Within r2SCAN+U, AsCa2NiO6 [P2_1/m] is found to have a C46 of -0.5 GPa.

Immm LiC(011) on P4mm BaTiO3(100) was studied in r2SCAN+rVV10 with HSE06 band edges, where its valence band lineup (LiC measured from BaTiO3) equals 0.35 eV and its conduction band lineup (LiC measured from BaTiO3) equals 1.70 eV.

I-42d CuGaS2(110)/C2/c Y2SiO5(20-1) was studied in r2SCAN+rVV10, where its ideal work of separation (W_sep) equals 0.780 J m-2, its minimum atom–atom distance between film and substrate equals 1.84 Å and its interface dipole equals 1.60 eV.

CuGa2AsS2 [I-4m2] was studied in r2SCAN + spin-orbit coupling (remark: The undoped crystal's own electrons and holes change the coefficient by 10 μV/K or more up to 10¹⁹ per cm³ at 600 K and up to 10¹⁹ at 900 K, and the second set's often at heavier doping and lower temperature too. Those values, of which some even have their sign reversed, hang on the gap, and on giving electrons and holes the same relaxation time. r2SCAN usually makes a gap too narrow. HSE06 gives these bands a gap of 1.14 eV), where its undoped a-axis Seebeck coefficient at room temperature equals -413 uV/K, its undoped a-axis Seebeck coefficient at 600 K equals -202 uV/K, its undoped a-axis Seebeck coefficient at 900 K equals -136 uV/K, its undoped c-axis Seebeck coefficient at room temperature equals -439 uV/K, its undoped c-axis Seebeck coefficient at 600 K equals -209 uV/K and its undoped c-axis Seebeck coefficient at 900 K equals -146 uV/K.

Within GGA-PBEsol, the (001) facet of BiSTe [C2/m] (5.6 Å film) is found to have a conduction band minimum below the vacuum level of 3.54 eV.

Within r²SCAN, RhAs2 [Pnnm] is found to have an unscreened Drude plasma energy of 3.43 eV, a smallest eigenvalue of the unscreened plasma frequency tensor of 2.89 eV, a lowest volume plasmon energy E_p of 0.93 eV, an onset of interband transitions of 1.02 eV, a width of the transparency window above the plasmon of 0.09 eV and a total solar absorptance of an opaque surface of 56 %.

Ti3Zn [Pm-3n] was studied in r²SCAN, where its ΔE_f equals -0.12 eV per atom.

Within r2SCAN+U, scaled to measurement, CaPb2O2Br2 [Pnma] is found to have a Mn²⁺ emission energy (r2SCAN+U) of 2.16 eV.

AlS5Sr2Ti [Cmc2_1] was studied in r²SCAN, where its hole eff. mass (a direction) equals 4.8 m₀.

Within r²SCAN, ZrBe2 [P6/mmm] (remark: metallic, and in good metals electrons carry most of the heat) is found to have a B/G of 1.22, a longitudinal acoustic velocity of 7.61 km s⁻¹, a shear sound velocity of 4.76 km s⁻¹, an average acoustic velocity of 5.24 km s⁻¹, a characteristic Debye temperature Θ of 653 K and a glass limit of κ_lat of 1.7 W/(m·K).

AgInMg2Se4 [I-42m] was studied in r2SCAN+rVV10 shifted to the HSE06 gap, where its calculated absorption onset relative to the band gap equals 0.03 eV, its energy at which direct absorption first reaches 10 per micrometre equals 3.29 eV, its direct absorption coefficient at 589 nm equals 0.00 per μm and its ideal solar cell efficiency η (thickness L = 0.5 μm, direct absorption) equals 17.1 %.

Ca2Li2SiTe [Pmc2_1] was studied in r²SCAN, where its bulk elastic modulus equals 34 GPa.

Within r2SCAN+rVV10, Hg2MgSe3 [Imm2] is found to have an average QTAIM atomic volume of Mg of 6.9 Å^3, an average QTAIM atomic volume of Hg of 27.0 Å^3 and an average QTAIM atomic volume of Se of 35.6 Å^3.

skutterudite RhSb3 was studied in vdW-DF3-opt2, where its V/N equals 25.4 Å^3/atom. In experiments on it, the volume is 24.59 Å³/atom (diffraction).

Within r2SCAN+rVV10, In8S3Te12 [C2/c] is found to have an average Bader charge of In of 0.95 e, an average Bader charge of Te of -0.38 e and an average Bader charge of S of -0.99 e.

Ag4Si2Y [Cmmm] was studied in r²SCAN, where its average QTAIM atomic volume of Y equals 15.9 Å^3, its average QTAIM atomic volume of Ag equals 18.4 Å^3 and its average QTAIM atomic volume of Si equals 18.5 Å^3.

SiVZr [P4/nmm] was studied in r²SCAN, where its largest magnetic moment from the spin density integrated over an atomic sphere equals 0.32 Bohr magnetons.

N on Bi's site in DyPdBi [F-43m] (in the growth that favours it most) was studied in r2SCAN with HSE06 band edges, where its defect formation energy of the 0 charge state for E_F at the valence band edge equals 4.32 eV.

BiMgO3 [Pnma] was studied in HSE06 + spin-orbit coupling, where its intrinsic σ/τ at room temperature equals 40 ×10¹⁸ per Ω m s, its intrinsic σ/τ at 600 K equals 56 ×10¹⁸ per Ω m s and its intrinsic σ/τ at 900 K equals 66 ×10¹⁸ per Ω m s.

Within HSE06+BSE, CuCN [P6mm] (on the lattice of AuCN) is found to have an electron–hole binding energy of the lowest direct excitonic state of 0.633 eV, a lowest bright exciton energy of 2.777 eV and a refractive index at 589 nm including excitonic effects of 2.395. Measurements on unstrained CuCN (orthorhombic, C2221) find a refractive index of 1.8 (at 589 nm, middle principal value).

ReRh2 [Cmcm] (-1% biaxial strain in the (010) plane) was studied in r²SCAN, where its lowest zone-center optical phonon frequency (negative if imaginary) equals 100.2 1/cm.

Within HSEsol, B2Cr2Pt [Immm] (on the lattice of Cr2NiB2) is found to have a calculated energy band gap of 0.00 eV.

C10H8N2S [P-1] was studied in r2SCAN+rVV10, where its bulk elastic modulus equals 13 GPa.

Cd3Zn17O20 [P-4] was studied in r²SCAN, where its lattice thermal conductivity κ_a at room temperature from r2SCAN BTE calculations equals 12.80 W/(m·K), its b-axis κ_l at room temperature obtained by solving the BTE with the r²SCAN functional equals 12.80 W/(m·K), its lattice thermal conductivity along the c axis at room temperature (BTE, r2SCAN) equals 12.58 W/(m·K), its MFP below which phonons contribute 50% of κ_lat at room temperature (r²SCAN, BTE) equals 105.2 nm, its κ_L (avg., isotopically pure, 300 K, r2SCAN-BTE) equals 13.38 W/(m·K) and its four-phonon (4ph) share of scattering among the phonons responsible for heat transport at room temperature from the Peierls–Boltzmann equation in r2SCAN equals 10.3 %.